Experiment gives GaP (F-43m) at ambient pressure a volume of 20.24 Å³/atom (diffraction). Calculations on zinc-blende GaP (F-43m) (at 0.5 GPa) with MACE-MPA-0 (machine-learned potential) yield a volume of 20.8 Å3/atom. With r²SCAN, we obtain for Cu3Au-type PtCu$_3$ a volume of 12.5 Å3/atom. Calculations on Hg$_4$(BF$_4$)F (P1) with optB86b-vdW yield a volume of 20.3 Å3/atom. Calculations on Ca3Ga4Al5 (P4/mmm) with r²SCAN yield a modulus of rigidity of 50.2 GPa and an elastic modulus of 115 GPa.